First-principles data

KGaGeSe4 (I-4) | r2SCAN | energy of formation: -0.76 eV/atom
Ti4CrWAl4 (P4/m) | PET-OMat-S (machine-learned potential) | energy of formation: -0.14 eV/atom
Mg2Bi (P-3m1) | r2SCAN | energy of formation: -0.16 eV/atom
Ru2OF5 (P3121) | r2SCAN | energy of formation: -1.79 eV/atom
LaZnPO (P4/nmm) | r²SCAN+rVV10 | energy of formation: -2.11 eV/atom
Hf3N4 (C2/m) | PET-MAD-S 1.6 (machine-learned potential) | energy of formation: -1.93 eV/atom
FePt3 (I4/mmm) | mBEEF (remark: doubtful: it includes the strain energy of another functional's geometry) | energy of formation: -0.29 eV/atom; vs measured: FePt3 (Pm-3m): formation enthalpy = -82.6 kJ/mol
BaCu4Ga6 (P-6m2) | r2SCAN | energy of formation: -0.21 eV/atom
ZrTi3Zn (P-1) | r2SCAN | energy of formation: -0.06 eV/atom
Rb2CO3 (P21/c) | r2SCAN | energy of formation: -1.88 eV/atom; vs measured: formation enthalpy = -1136 kJ/mol, or -1.9623 eV/atom (298 K)
Zn3Fe2Al4Te12 (I-42m) | r2SCAN | energy of formation: -0.43 eV/atom
NiAs-type IrSb | PBEsol | energy of formation: -0.19 eV/atom
La2Pd4Al3Ge (P-4m2) | r2SCAN | energy of formation: -0.88 eV/atom
I2BrCl (Cmc21) | r²SCAN+rVV10 | energy of formation: -0.12 eV/atom
Si4B4O7N4H2 (P-1) | r2SCAN | energy of formation: -2.02 eV/atom
IrInO4 (P21/c) | LDA (remark: doubtful: it includes the strain energy of another functional's geometry) | energy of formation: -1.41 eV/atom